First-principles data

GeHfNi (F-43m, No. 216), -3.6% equibiaxial strain in (001) by r²SCAN => hole mass (harmonic mean over directions) 0.465 m_e, energy relative to the unstrained cell 44.46 meV/atom, mean in-plane stress, positive in tension -12.47 GPa
ReF5 (I4/m) by r²SCAN => volume 14.0 Å³ per atom
Y2ZnFeO6 (P21/c), double counting: following, kelvin: 600 by PBEsol+DMFT at 600 K, paramagnetic => gap of the paramagnet by DMFT 0.7 eV, paramagnet's largest lasting local moment along one axis by DMFT 3.9 μB, largest instantaneous local moment along one axis by DMFT 3.98 μB
cadmium monosulfide (P6₃mc, No. 186) by GGA-PBEsol => lowest optical phonon at the zone centre (negative if imaginary) 36.67 cm⁻¹, mean lattice thermal conductivity at 300 K 11.64 W/(m K), lattice thermal conductivity across the c axis at 300 K 11.86 W/(m K), lattice thermal conductivity along the c axis at 300 K 11.18 W/(m K), mean lattice thermal conductivity at 300 K with a single isotope of each element 12.20 W/(m K); vs observed: CdS (greenockite, P63mc): thermal conductivity = 14 W/(m K) (in the basal plane), thermal conductivity = 16 W/(m K) (along c); CdS (hexagonal, P63mc): thermal conductivity = 15.9 W/(m K) (single crystal, 298 K)
Cu3N (Pm-3m) by r²SCAN => calculated least direct gap 0.81 eV; vs observed: Cu3N (Pm-3m): smallest direct gap = 1.77 eV (direct Tauc gap, N-rich film sputtered in N2+Ar at 3.5 Pa, surface oxidised, transmission)
silver orthomolybdate (Fd-3m, No. 227) by HSE => calculated least direct gap 3.60 eV; vs observed: optical gap = 3.38 eV (the highest of five samples, the lowest being 3.30 eV, at an unstated temperature, by diffuse reflectance, on a powder)
Hf2NiRh4Pt (P4/mmm) by r²SCAN => magnetic moment 0.00 μB per atom
cupric selenide (F-43m, No. 216) by r²SCAN => density 5.88 g/cm³, cohesive energy 3.40 eV/atom, states at Fermi level 0.81 per eV per atom; vs observed: CuSe (P63/mmc): cohesive energy = 603 kJ/mol (heats of formation); CuSe (klockmannite, P63/mmc): density = 6.122 g/cm³ (298 K, X-ray density)
magnesium germanium nitride (P3m1, No. 156) by PET-MAD-S 1.6 (machine-learned potential) => lowest optical phonon at the zone centre (negative if imaginary) 172.1 cm⁻¹
ordered Mg₀.₅Zn₀.₅Po (P-4m2, No. 115) by a fit to the RPA's screening (on r2SCAN's bands) => inverse range of the screening 1.08 Å⁻¹
N₃PaSn (R3c, No. 161) by optB86b-vdW => volume 14.1 Å³ per atom
HfMoN (P3m1, No. 156) by r²SCAN => elastic Debye temperature 457.9 K